DFT results

CaSb4Te7 (space group P-3m1) (at 300 K) was studied in r²SCAN+rVV10, where its κ_L along a equals 1.9 W/m-K, its b-axis lattice thermal conductivity equals 1.9 W/m-K and its lattice thermal conductivity along the c axis equals 0.49 W/m-K.

Within PET-OMat-S (machine-learned potential), Zn₅Hg₃S₈ (space group P3m1) is found to have a bulk modulus K of 59 GPa.

Within r2SCAN meta-GGA, Ti₅Ir₆Zn (space group Immm) is found to have a resistivity–mean free path product along the worst axis of 27.6 ×10⁻¹⁶ Ω m².

Ca₃AgHf₃F₂₀ (space group P6₃/m) was studied in r2SCAN meta-GGA, where its formation energy relative to the convex hull equals 13 meV per atom, its cohesive energy equals 5.53 eV atom⁻¹ and its density equals 4.64 g/cc.

Within HSE06 hybrid DFT, Al₄InP₂Sb₃ (space group Imm2) is found to have a mean atomic volume of 26.5 Å³/atom.

Y2MoO4(SeO3)2 (space group P-1) was studied in r2SCAN meta-GGA, where its elastic stiffness constant C24 equals -5.5 GPa, its elastic stiffness constant C25 equals 3.0 GPa, its elastic stiffness constant C26 equals 4.9 GPa, its elastic stiffness constant C34 equals 1.6 GPa, its elastic stiffness constant C35 equals -16.9 GPa and its elastic stiffness constant C36 equals 2.6 GPa.

Within HSE06 hybrid DFT, the (10-10) surface of hexagonal WO3 (space group P6/mmm) (ending in half a plane of WO over 2 O, from the bulk band edges) is found to have a surface ionization potential of 9.11 eV.

Within GGA-PBEsol, Ba₂PdCu (space group R3m) is found to have a wavenumber of the lowest-lying optical phonon at the Brillouin zone centre (negative if imaginary) of 51.85 cm-1.

Bi₈Se₃ (space group R-3m) was studied in r²SCAN+rVV10, where its imaginary part of the interband dielectric function at 3 eV equals 22 and its imaginary part of the interband dielectric function at 5 eV equals 4.5.

Within r2SCAN meta-GGA, PtTe (space group Cmcm) is found to have an unscreened Drude plasma energy of 6.25 eV, a smallest principal Drude plasma energy ħω_p of 2.92 eV, a lowest plasmon excitation energy of 17.43 eV, a localized surface plasmon resonance quality factor −ε_1/ε_2 at 633 nm of 0.47 and a total solar absorptance of an opaque surface of 38 %.

BaSr₂PbBr₈ (space group Pmmm) was studied in r²SCAN+rVV10, where its computed bandgap equals 3.97 eV.

Ba(OH)I·4H₂O (space group P-1) was studied in r²SCAN+rVV10 and r²SCAN, where its Fröhlich polaron constant α of conduction electrons equals 3.71, its E_b (electron polaron) equals 133 meV, its electron polaron effective mass equals 1.0 m_0, its hole Fröhlich parameter α_h equals 10.7 and its mean energy of the longitudinal polar phonons equals 34 meV.

CaBiF₆ (space group R-3) was studied in r2SCAN meta-GGA, where its average on-site harmonic force constant for calcium equals 141 N/m, its average on-site harmonic force constant for bismuth equals 375 N/m and its average on-site harmonic force constant for fluorine equals 84 N/m.

Within r²SCAN+rVV10, CsAlThSe₄ (space group P2₁/m) is found to have a formation energy relative to the convex hull of 23 meV per atom, a cohesive energy of 4.74 eV atom⁻¹, a density of 5.42 g/cc and a DFT+SOC formation energy of -1.641 eV atom⁻¹.

Within r2SCAN meta-GGA, Au₂Sb (space group Cmcm) is found to have an elastic stiffness constant C11 of 104 GPa, an elastic stiffness constant C12 of 102 GPa, an elastic stiffness constant C13 of 88.9 GPa, an elastic stiffness constant C22 of 124 GPa, an elastic stiffness constant C23 of 90.5 GPa and an elastic stiffness constant C33 of 191 GPa.

Within r²SCAN+U, KPu(PO4)2 (space group C2/m) is found to have a mean atomic volume of 15.9 Å³/atom.

Within DD-RSH-CAM, the point defect Al_Be in BeZnSi₂P₄ (space group I-4) is found to have an E(0/+1) - E_VBM of 1.96 eV and an E_CBM - E(0/+1) of 0.05 eV.

Within r2SCAN meta-GGA, TlLa(SO₄)₂ (space group R-3m) is found to have an energy spacing of the two uppermost valence bands of 0.01 eV.

Within revTPSS, rutile FeF₂ (space group P4₂/mnm) is found to have an elastic tensor component C33 of 167 GPa, an elastic tensor component C44 of 32.6 GPa and an elastic tensor component C66 of 73.5 GPa. As measured, it has a C33 of 173.2 GPa (298 K).

Within r²SCAN shifted to the HSE06 gap, K3Hg2CdF9 (space group P-3m1) is found to have a direct optical absorption onset E_onset at 1 μm⁻¹ of 5.25 eV, a computed absorption onset relative to the band gap of 2.17 eV, a direct optical absorption onset E_onset at 10 μm⁻¹ of 5.64 eV, a direct absorption coefficient at 589 nm of 0.00 per μm and a η_max of an ideal 0.5 μm thick solar cell (direct transitions only) of 0.2 %.

Fe13Pt3 (space group Amm2) was studied in r2SCAN meta-GGA, where its bulk modulus K equals 192 GPa.

Within r²SCAN+U, VSb₃(PO₄)₆ (space group P1) is found to have a bulk modulus K of 68 GPa.

Within r2SCAN meta-GGA, K₃GdSi₂O₇ (space group P6₃/mcm) is found to have a highest phonon frequency ω_max of 1055 cm-1, a mean vibrational frequency of 371 cm-1, a Debye temperature from the first moment of the phonon density of states of 711 K, a maximum phonon gap of 177 cm-1, a ZPVE of 68.9 meV per atom and a mass-specific isochoric heat capacity at 298 K of 0.550 J g⁻¹ K⁻¹.

Within r2SCAN meta-GGA, Sc₃AuO (space group Imma) is found to have a mean atomic volume of 16.6 Å³/atom.

Zr3Pt2NiSi3 (space group P3m1) was studied in WC (remark: doubtful: it includes the strain energy of another functional's geometry), where its ΔE_f equals -0.98 eV atom⁻¹.

MnCu₄Au₅ (space group P4/mmm) was studied in r2SCAN meta-GGA, where its imaginary part of the interband dielectric function at 0.5 eV equals 65, its imaginary part of the interband dielectric function at 0.75 eV equals 28, its imaginary part of the interband dielectric function at 1 eV equals 15, its imaginary part of the interband dielectric function at 1.25 eV equals 7.7, its imaginary part of the interband dielectric function at 1.5 eV equals 5.7 and its imaginary part of the interband dielectric function at 2 eV equals 7.4.

Within r²SCAN+rVV10 with dielectric-dependent hybrid r²SCAN band edges, AgAlTe₂(103) (I-42d) with an AgGaTe₂(103) (I-42d) overlayer, coincidence cell 3 (remark: not checked against measurements) is found to have an E_v(AgGaTe₂) - E_v(AgAlTe₂) of 0.38 eV and an E_c(AgGaTe₂) - E_c(AgAlTe₂) of -0.75 eV.

Within HSE06 hybrid DFT, the Ca_Ga–Fe_Ga center in beta-Ga₂O₃ is found to have a total magnetic moment in charge state +1 of 3 μB, a total magnetic moment in charge state 0 of 4 μB and a total magnetic moment in charge state -1 of 5 μB.

Hole transport in cotunnite-type PbF₂ was studied in HSE06+SOC, where its Seebeck coefficient at 300 K and a carrier concentration of 1e+18 cm⁻³ equals 623 μV K⁻¹, its Seebeck coefficient at 300 K and a carrier concentration of 1e+19 cm⁻³ equals 425 μV K⁻¹, its Seebeck coefficient at 300 K and a carrier concentration of 1e+20 cm⁻³ equals 237 μV K⁻¹ and its Seebeck coefficient at 300 K and a carrier concentration of 1e+21 cm⁻³ equals 99 μV K⁻¹.

Within r2SCAN meta-GGA, ZnSnP₁₄ (space group Pnma) is found to have an E_g (r2SCAN, no SOC) of 1.43 eV. In the lab, it shows a band gap of 1.6 eV.

yellow-phase CsSnI3 (space group Pnma) was studied in HSE06 hybrid DFT, where its computed smallest direct gap equals 2.76 eV, its computed SOC-corrected band gap equals 2.52 eV and its computed smallest direct gap including spin–orbit coupling (SOC) equals 2.57 eV.

C₃H₆N₄O (space group P2₁/c) was studied in HSE06 hybrid DFT, where its computed smallest direct gap equals 6.26 eV and its computed SOC-corrected band gap equals 6.21 eV.